{"formula": "LaYAg", "sg": "#107", "xc": "DFT-r2SCAN", "plasma frequency [eV]": 3.65, "rms Fermi velocity [×10⁵ m/s]": 4.30, "resistivity times mean free path [×10⁻¹⁶ Ω m²]": 16.8, "lowest plasma frequency [eV]": 2.46, "highest plasma frequency [eV]": 4.12, "resistivity times mean free path along best axis [×10⁻¹⁶ Ω m²]": 13.4}
{"formula": "rhodium diarsenide", "sg": "#14", "case": "O substitutional on As, Wyckoff site 4e at 0.16, 0.13, 0.82, growth conditions giving the lowest defect formation energy", "xc": "r2SCAN with HSE06 band edges", "remark": "further charges may be stable", "formation energy with Fermi level at valence band top (charge +1) [eV]": 1.44, "formation energy with Fermi level at valence band top (charge 0) [eV]": 1.72, "formation energy with Fermi level at valence band top (charge -1) [eV]": 1.98}
{"formula": "CaIrZnSn", "sg": "#36", "xc": "DFT-r2SCAN", "reflectance (450 nm) [%]": 46, "reflectance (550 nm) [%]": 48, "reflectance (633 nm) [%]": 58, "reflectance (650 nm) [%]": 60}
{"formula": "magnesium thiogallate(0 1 0) surface", "sg": "#15", "case": "MgGa₂S₄-terminated, with 2 S beneath, from the bulk band edges", "xc": "DFT-r2SCAN", "surface ionization energy [eV]": 6.19}
{"formula": "MgCr2O4", "sg": "Cmcm", "xc": "PBE+U", "remark": "in its own antiferromagnetic order", "net moment [μB per atom]": 0.00}
{"formula": "Ag₂GaAlTe₄(0 0 1) surface", "sg": "#82", "case": "terminated by a half-occupied layer of AgGa, with 2 Te beneath, from the bulk band edges", "xc": "r2SCAN+rVV10", "surface electron affinity [eV]": 3.99}
{"formula": "CoIr₃", "sg": "#221", "xc": "DFT-r2SCAN", "density of states within about 0.2 eV of the Fermi level [states/eV per atom]": 1.339, "mean Fermi velocity [10⁵ m/s]": 4.228}
{"formula": "wurtzite aluminum antimonide", "case": "Mg substitutional on Al, in the growth regime where the defect forms most readily", "xc": "r2SCAN+rVV10 with HSE06 band edges", "formation energy with Fermi level in mid gap [eV]": 0.12}
{"formula": "Hf₂FeAl₃", "sg": "#166", "xc": "DFT-r2SCAN", "unscreened plasma energy of free electrons [eV]": 3.92, "least unscreened plasma energy over polarisations [eV]": 3.55, "lowest plasmon [eV]": 18.04, "sunlight absorbed by an opaque piece [%]": 44, "daylight through a 10 nm film [%]": 26, "width of hyperbolic range [eV]": 0.00}
{"formula": "Sr₃Ga₂O₆", "sg": "#139", "xc": "DFT-r2SCAN", "volume [Å³ per atom]": 13.6}
{"formula": "Fe₆NO", "sg": "#148", "xc": "DFT-PBEsol", "volume [Å³ per atom]": 9.8}
{"formula": "Zr2Pt2GaBi", "sg": "I-42d", "case": "N on Bi's site", "xc": "r2SCAN with HSE06 band edges", "unpaired electrons (charge 0)": 0.00, "unpaired electrons (charge -1)": 1, "unpaired electrons (charge -2)": 0.00, "unpaired electrons (charge -3)": 1}
{"formula": "NiSeO3", "sg": "Pnma", "case": "-3% biaxial strain in the (001) plane", "xc": "DFT-PBEsol", "remark": "not the ground state", "largest spin moment on one atom [μB]": 1.571, "energy relative to the unstrained cell [meV/atom]": 11.31, "mean in-plane stress, positive in tension [GPa]": -5.956, "experiment": "unstrained NiSeO3 (Pnma): ordered moment 2.11 μB (for Ni, 2.3 K, neutron powder diffraction)"}
{"formula": "BiGaAsO₆", "sg": "#163", "xc": "DFT-r2SCAN", "mean Bader basin volume (Bi) [Å³]": 15.6, "mean Bader basin volume (Ga) [Å³]": 6.8, "mean Bader basin volume (As) [Å³]": 5.8, "mean Bader basin volume (O) [Å³]": 12.4}
{"formula": "GaN with an a-Si₀.₈Y₀.₂O₁.₃₈N₀.₃₅ overlayer", "xc": "r2SCAN with hybrid band edges", "remark": "a learned potential made the glass", "hole barrier [eV]": 0.257}
{"formula": "Ge₂Te₂S", "sg": "#36", "xc": "DFT-HSE06", "theoretical band gap [eV]": 0.00}
{"formula": "Ca₄SbSe₂Cl", "sg": "#139", "case": "at the lattice parameters of Ca₄AsSe₂Cl", "xc": "DFT-PBEsol", "bulk modulus [GPa]": 54}
{"formula": "Ti₅Ir₄Pd", "sg": "#123", "xc": "DFT-r2SCAN", "states at Fermi level with spin-orbit coupling [per eV per atom]": 0.84}
{"formula": "Ba₂PdPtCu₆", "sg": "#166", "xc": "DFT-r2SCAN", "mean Bader charge (Ba) [e]": 1.30, "mean Bader charge (Pd) [e]": -0.74, "mean Bader charge (Pt) [e]": -1.10, "mean Bader charge (Cu) [e]": -0.13}
{"formula": "BaSrPdAg(1 1 0) surface", "sg": "#216", "case": "t_film = 8.1 Å", "xc": "DFT-PBEsol", "surface energy [J/m²]": 0.53}
{"formula": "CoAl₂Si₂", "sg": "#12", "xc": "DFT-r2SCAN", "permittivity at 633 nm (ε1)": 9.2, "permittivity at 633 nm (ε2)": 27}
{"formula": "MnSnF₆(0001) surface", "sg": "#148", "case": "terminated by a half-occupied layer of Mn, with 3 F beneath, from the bulk band edges", "xc": "DFT-HSE06", "surface electron affinity [eV]": 5.05}
{"formula": "C₃₀H₂₆F₈N₄O₂", "sg": "#2", "xc": "DFT-HSE06", "theoretical band gap [eV]": 4.17}
{"formula": "HfGa", "sg": "#63", "xc": "DFT-r2SCAN", "resistivity times mean free path along worst axis [×10⁻¹⁶ Ω m²]": 30.5}